Simulation summary

Formula  Symmetry  System  Method  Remark  Result  expt.
Hf2Pd5Pt  Pbam  -  r²SCAN  -  enthalpy of formation -0.93 eV per atom  -
Cs2TlCl5  I4mm  (100) surface, 15.4 Å film  SOGGA  doubtful: it includes the strain energy of another functional's geometry  surface formation energy 0.09 J/m2  -
cesium nickel chloride (Cs3NiCl7)  P4/mbm  -  r²SCAN+U+rVV10  -  n-type DOS effective mass 14 m₀; effective density of states in the conduction band at room temperature 1.3e+21 cm⁻³; energy separation to the next conduction band 0.00 eV; hole effective mass 3.8 m₀; density of states effective mass of holes 16 m₀; valence-band effective DOS at room temperature 1.7e+21 cm⁻³  -
cesium iron plutonium chloride (CsFe2PuCl8)  C2  -  HSE  -  calculated min. direct gap 2.97 eV  -
β-Ga2O3(100)–CuZn interface  -  -  r²SCAN  -  interfacial energy 1.40 J/m2  -
Ba3Sc2(PO4)4  P21/c  -  r²SCAN  -  P–O nearest-neighbor distance 1.53 Å; Sc–O nearest-neighbor distance 2.07 Å; Ba–O nearest-neighbor distance 2.61 Å  -
ordered RbBr0.2Cl0.8  C2/m  -  r²SCAN+rVV10  -  stiffness matrix element C11 24.6 GPa; stiffness matrix element C12 17.5 GPa; stiffness matrix element C13 11.5 GPa; stiffness matrix element C22 29.0 GPa; stiffness matrix element C23 7.3 GPa; stiffness matrix element C33 34.7 GPa  -
Na2Cu2Si4O11  P-1  (001)-oriented surface, outermost layer O, subsurface Cu, from the bulk band edges  r²SCAN  -  surface electron affinity χ 4.45 eV  -
cesium potassium bismuth arsenide (Cs4K2BiAs)  P-6m2  -  HSE  -  calculated min. direct gap 0.70 eV; calculated band gap with SOC 0.28 eV; calculated minimum direct band gap with spin-orbit coupling 0.33 eV  -
strontium chromium nitride (SrCrN2)  P21/c  -  r²SCAN  -  stiffness matrix element C44 20.3 GPa; stiffness matrix element C55 47.6 GPa; stiffness matrix element C66 24.7 GPa; stiffness matrix element C15 5.6 GPa; stiffness matrix element C25 8.0 GPa; stiffness matrix element C35 -14.1 GPa  -
MnAuSn2 intermetallic  P-3m1  -  r²SCAN  metallic, and in good metals electrons carry most of the heat  Pugh ratio (K/G) 2.23; v_l 3.51 km s⁻¹; v_t 1.86 km s⁻¹; Debye velocity 2.08 km s⁻¹; T_D 221 K; glass limit of κ_lat 0.51 W m-1 K-1  -
γ-Ca2SiO4  -  300 K  r²SCAN  -  lattice thermal conductivity along the a axis 5.3 W m-1 K-1; κ_L,b 8.1 W m-1 K-1; c-axis lattice thermal conductivity 8.9 W m-1 K-1  -
Zr8RhPd3  P4/mmm  -  r²SCAN  -  phonon cutoff energy 29 meV  -
Rb2Hg(SeO3)2  R-3m  -  r²SCAN  -  energy above the hull (EAH) 10 meV atom⁻¹; cohesive energy per atom 3.39 eV per atom; crystallographic density D_x 5.37 g/cm3; formation energy E_f calculated with spin–orbit coupling (SOC) -1.199 eV per atom  -
Ba0.39Al0.34Si0.27Ox glass  -  -  r²SCAN+rVV10  a learned potential made the glass  dens. 4.035 g/cm3; modulus of elasticity in tension 63.805 GPa; average cation coordination number 5.419; avg. bond length 2.303 Å; formation energy relative to the pure elements -3.229 eV per atom  -
iron cobalt germanide (FeCo3Ge)  R3m  -  r²SCAN  -  max. atomic moment 2.92 μB; magnetization 1.56 T; magnitude of the spin polarization at the Fermi level 40 %; energetic preference for ferromagnetism over the lowest-lying alternative ordering 115 meV per magnetic atom  -
iridium cobalt silicide (Ir2CoSi)  Cmcm  -  r²SCAN  -  color coordinate L* 77; a* 0.00; CIELAB b* 1; CIE 1976 a,b chroma 1  -
WPd3Cu2 intermetallic  P4/mmm  -  r²SCAN  -  bulk elastic modulus 200 GPa  -
Fm-3m LiBr(100) on I-42d CuAlS2(110)  -  -  r²SCAN+rVV10  -  work of separation 0.392 J/m2; minimum interfacial distance 2.40 Å; interfacial dipole shift -1.23 eV  -
rubidium calcium bromide (RbCaBr3)  Pm-3m  -  r²SCAN  -  cell volume per atom 36.6 Å³ per atom  -
cobalt manganese tungsten oxide (CoMnWO6)  P-31c  300 K  r²SCAN+U  -  lattice thermal conductivity along the a axis 8.2 W m-1 K-1; κ_L,b 8.2 W m-1 K-1; c-axis lattice thermal conductivity 5.7 W m-1 K-1  -
bismuth gallium niobium oxide (BiGa7Nb8O32)  Cm  (010)-oriented surface  r²SCAN  -  surface formation energy 1.08 J/m2  -
minyulite (KAl2(PO4)2F·4H2O)  -  -  r²SCAN+rVV10  -  cell volume per atom 9.5 Å³ per atom  volume 9.66 Å³/atom (diffraction)
strontium palladium germanide (Sr3Pd4Ge4)  Immm  -  r²SCAN  -  spectral width of the hyperbolic regime 0.00 eV; mean imaginary dielectric constant ε₂ due to interband transitions at wavelengths of 800 to 2500 nm 30  -